Laboratory data

Task: give the experimental result for ZrCo6Ge6 (P6/mmm, 13 atoms per cell, single crystal, X-ray diffraction).
Answer: unit-cell volume 173.2 Å³, or 13.32 Å³ per atom

Task: give the experimental result for Ba2CdReO6 (Fm-3m, 40 atoms per cell, 300 K, synchrotron X-ray powder diffraction).
Answer: unit-cell volume 577.1 Å³, or 14.43 Å³ per atom